{"formula": "cubic disilver oxide", "sg": "Pn-3m, no. 224", "case": "at 12 GPa", "xc": "DFT (PBEsol)", "remark": "without LO-TO splitting", "maximum zone-center phonon frequency (no LO-TO splitting) [cm⁻¹]": 670, "experimental value": "Ag2O (Pn-3m) at ambient pressure: highest zone-centre phonon = 540 cm⁻¹ (powder, 300 K, far-infrared absorption)"}
{"formula": "orthorhombic Ba2BiH", "sg": "Pnma, no. 62", "xc": "r²SCAN+rVV10", "magnetization M [μB per atom]": 0.0}
{"formula": "hexagonal Br3RbSc", "sg": "P6_3/mmc, no. 194", "xc": "r²SCAN+rVV10", "magnetization M [μB per atom]": 0.0}
{"formula": "TiTaH3", "sg": "Cmmm", "xc": "r2SCAN meta-GGA", "magnetization M [μB per atom]": 0.0}
{"formula": "O3-NaO2Rh", "xc": "DFT (PBEsol)", "lowest Γ-point phonon frequency excluding acoustic modes (imaginary reported as negative) [cm⁻¹]": 174.7, "κ_l,avg (300 K) [W/(m·K)]": 36.75, "κ_ph(300 K) perpendicular to the c axis [W/(m·K)]": 51.15, "c-axis component of the lattice thermal conductivity tensor at 300 K [W/(m·K)]": 7.957, "lattice thermal conductivity (κ_xx + κ_yy + κ_zz)/3 at 300 K with one isotope per element [W/(m·K)]": 36.80}
{"formula": "CsInCl4", "sg": "P42/nmc", "xc": "optB86b-vdW", "formation energy per atom [eV/atom]": -1.6}
{"formula": "tetragonal aluminum orthotantalate", "sg": "I4_1/amd, no. 141", "xc": "DFT (PBE)", "theoretical density [g/cm³]": 6.94, "formation energy ΔE_cp relative to the most competing phases [meV atom⁻¹]": 112, "atomization energy per atom [eV/atom]": 6.82, "experimental value": "AlTaO4 (alumotantite, Pbcn): density = 7.47 g/cm³"}
{"formula": "CaBe2As2", "sg": "P-3m1", "xc": "r2SCAN meta-GGA", "K_0 [GPa]": 75}
{"formula": "trigonal ordered Ga0.5Sc0.5N", "sg": "P3m1, no. 156", "xc": "DFT (PBEsol)", "lowest Γ-point phonon frequency excluding acoustic modes (imaginary reported as negative) [cm⁻¹]": 145.8, "κ_l,avg (300 K) [W/(m·K)]": 48.90, "κ_ph(300 K) perpendicular to the c axis [W/(m·K)]": 54.09, "c-axis component of the lattice thermal conductivity tensor at 300 K [W/(m·K)]": 38.50, "lattice thermal conductivity (κ_xx + κ_yy + κ_zz)/3 at 300 K with one isotope per element [W/(m·K)]": 50.41}
{"formula": "rhombohedral C2SiZr", "sg": "R3m, no. 160", "case": "+2.25% uniaxial strain along [0001]", "xc": "HSE06@PBE", "calculated bandgap energy [eV]": 1.7}
{"formula": "monoclinic CaHfS4Tl2", "sg": "C2/c, no. 15", "xc": "r²SCAN+rVV10", "highest hole effective mass in any crystal direction [m_0]": 0.66, "VB1–VB2 splitting at the VBM [eV]": 0.97, "closest approach in energy of the next band to the lowest conduction band in the vicinity of the CBM [eV]": 0.00, "closest approach in energy of the top valence band to the next lower band around the VBM [eV]": 0.87}
{"formula": "rhombohedral PdPtTe2", "sg": "R3m, no. 160", "xc": "r²SCAN+rVV10", "magnetization M [μB per atom]": 0.0}
{"formula": "monoclinic aluminium tribromide", "sg": "C2/m, no. 12", "xc": "r²SCAN+rVV10", "formation energy per atom [eV/atom]": -1.2, "experimental value": "AlBr3 (P21/c): formation enthalpy = -125.8 kcal/mol (298 K)"}
{"formula": "monoclinic Co2F7", "sg": "C2/c, no. 15", "xc": "r²SCAN+U", "magnetization M [μB per atom]": 0.0}
{"formula": "AlO(OH)", "sg": "Pmn21", "xc": "r2SCAN meta-GGA", "remark": "without LO-TO splitting", "maximum zone-center phonon frequency (no LO-TO splitting) [cm⁻¹]": 2670, "experimental value": "AlO(OH) (boehmite, orthorhombic, Cmc21): highest zone-centre phonon = 3290 cm⁻¹ (powder, 300 K, FTIR)"}
{"formula": "Na2BiSb", "sg": "P212121", "xc": "r²SCAN+rVV10", "formation energy per atom [eV/atom]": -0.4}
{"formula": "monoclinic O10Pb2S5", "sg": "C2, no. 5", "xc": "DFT (PBE)", "calculated minimum vertical gap between the valence and conduction bands [eV]": 3.28}
{"formula": "rhombohedral At3Cr", "sg": "R-3, no. 148", "xc": "r²SCAN+rVV10 fit to orders", "spin-wave bandwidth (total-energy mapping method) [meV]": 45, "Curie-Weiss temperature from energy mapping [K]": 169, "spin-wave stiffness D from energy mapping [meV Å²]": 148}
{"formula": "monoclinic CNNbO3", "sg": "Pc, no. 7", "xc": "rev-vdW-DF2", "theoretical density [g/cm³]": 3.08, "formation energy ΔE_cp relative to the most competing phases [meV atom⁻¹]": 206}
{"formula": "MnCuP", "sg": "P4/nmm", "xc": "r²SCAN+rVV10", "maximum magnetic moment on an individual atom [μ_B]": 3.60, "spontaneous magnetization [T]": 0.00, "energy of the lowest non-ferromagnetic order relative to the ferromagnetic state [meV per magnetic atom]": -373}
{"formula": "Ti2AlC MAX phase", "sg": "P63/mmc", "xc": "r2SCAN meta-GGA", "bulk resistivity at room temperature [uOhm cm]": 11, "experimental value": "resistivity = 22.6 μΩ cm (298 K, electrical conductivity)"}
{"formula": "orthorhombic potassium aurate(III)", "sg": "Pmmm, no. 47", "xc": "r2SCAN meta-GGA", "theoretical density [g/cm³]": 7.01, "atomization energy per atom [eV/atom]": 3.40, "experimental value": "density = 7.06 g/cm³ (X-ray powder diffraction)"}
{"formula": "Zr2MnFe3", "sg": "Pmna", "xc": "r2SCAN meta-GGA", "maximum magnetic moment on an individual atom [μ_B]": 2.87, "spontaneous magnetization [T]": 0.91, "abs((N_↑ − N_↓)/(N_↑ + N_↓)) at E_F [%]": 14, "energy of the lowest non-ferromagnetic order relative to the ferromagnetic state [meV per magnetic atom]": 56}
{"formula": "cubic AgMgP", "sg": "F-43m, no. 216", "xc": "r2SCAN meta-GGA", "magnetization M [μB per atom]": 0.0}
{"formula": "SrSiB2O6", "sg": "P1", "xc": "r2SCAN meta-GGA", "theoretical density [g/cm³]": 3.75, "formation energy ΔE_cp relative to the most competing phases [meV atom⁻¹]": 65, "atomization energy per atom [eV/atom]": 6.50}
{"formula": "trigonal ordered In0.5Ga0.5As", "sg": "P3m1, no. 156", "case": "-1% biaxial strain in the (0001) plane", "xc": "DFT (PBE)", "total energy per atom referenced to zero strain [meV atom⁻¹]": 2.098, "mean biaxial stress (tension positive) [GPa]": -1.233}
{"formula": "monoclinic Mn4Rb2S5", "sg": "C2/m, no. 12", "xc": "DFT (PBE)", "maximum magnetic moment on an individual atom [μ_B]": 3.50, "spontaneous magnetization [T]": 0.00}
{"formula": "marcasite-type ruthenium ditelluride", "sg": "Pnnm, no. 58", "xc": "DFT (PBEsol)", "K_0 [GPa]": 124}
{"formula": "monoclinic CuLuP2Se6", "sg": "P2_1, no. 4", "xc": "r²SCAN+rVV10", "theoretical density [g/cm³]": 5.10, "formation energy ΔE_cp relative to the most competing phases [meV atom⁻¹]": -4, "atomization energy per atom [eV/atom]": 3.83}
{"formula": "trigonal AlCaHSi", "sg": "P3m1, no. 156", "xc": "r²SCAN+rVV10", "formation energy per atom [eV/atom]": -0.5}
{"formula": "cubic MgPdSn", "sg": "F-43m, no. 216", "xc": "r2SCAN meta-GGA", "theoretical density [g/cm³]": 6.63, "formation energy ΔE_cp relative to the most competing phases [meV atom⁻¹]": -9, "atomization energy per atom [eV/atom]": 3.57, "electronic density of states at the Fermi level N(E_F) [per eV per atom]": 0.42}
{"formula": "tetragonal CdHg2Te4Zn", "sg": "I-42m, no. 121", "xc": "r²SCAN+rVV10", "magnetization M [μB per atom]": 0.0}